Computed values

Compound	Space group	System	Theory	Atomic volume [Å^3/atom]	experiment
Na2CuF4	P21/c	-	r²SCAN	12	volume = 12.26 Å³/atom (diffraction)
Mg2Ta2O7	C2/m	-1.5% uniaxial strain along [100]	r²SCAN	14	-
orthorhombic SrV₃Si₂	Cmcm	-	r²SCAN	19	-
orthorhombic PtAu₂ZrO₅	Pmn2₁	-	r²SCAN	14	-
tetragonal LaMnIn₅	P4/mmm	-	PET-OMat-S (machine-learned potential)	25	-
cubic Zr₁₂Co₆Sb	Im-3	-	r²SCAN	19	-
monoclinic BaSb₂S₄	Cc	-	r2SCAN+rVV10	28	BaSb2S4 (P21/c): volume = 26.58 Å³/atom (diffraction)
rhombohedral LaMgPS	R-3m	-	PBEsol	24	-